DFT results

| Crystal | Symmetry | System | Method | Result | experiment |
|---|---|---|---|---|---|
| lithium scandium nickel antimonide LiScNi$_2$Sb$_2$ | P$\bar{4}$m2 | - | r2SCAN+rVV10, from the Fermi surface | average plasma frequency 4.11 eV | - |
| quadruple perovskite CaCu3Mn4O12 | Im-3 | - | DFT (r2SCAN) | average volume per atom 9.3 A^3/atom | volume = 9.49 Å³/atom (diffraction) |
| Ta-Nb-Co compound Ta$_2$NbCo$_9$ | P4/mmm | at 5 gigapascals | DFT (PBEsol) | density of electronic states g(E) within roughly 0.4 eV on either side of the Fermi level 1.018 states/eV per atom | - |
| PtTe | R-3m | pH: 7 | a Pourbaix diagram (r2SCAN+rVV10, with tabulated energies of ions and oxides) | aqueous decomposition free energy ΔG$_{pbx}$ at 1.23 V and pH 7 2.03 eV/atom; fraction of atoms, not counting oxygen and hydrogen, that pass into solution or the gas phase at pH 7 and a potential of 1.23 V 50 %; volume of oxygen-bearing solid decomposition products relative to the original volume at 1.23 V and pH 7 0.7 | - |
| beryllium nitride Be$_9$N | R$\bar{3}$m | - | DFT (r2SCAN) | average volume per atom 8.5 A^3/atom | - |
| aluminum tantalum carbide AlTaC$_2$ | R$\bar{3}$m | - | PET-MAD-S 1.6 (machine-learned potential) | B$_0$ 252 GPa | - |
| calcium nickel boride CaNi$_4$B$_4$ | P4$_2$/nmc | - | DFT (r2SCAN) | average volume per atom 9.8 A^3/atom | - |
| lanthanum gold arsenide LaAuAs | P6$_3$/mmc | - | DFT (r2SCAN) | total magnetic moment per atom 0.00 μ_B/atom | - |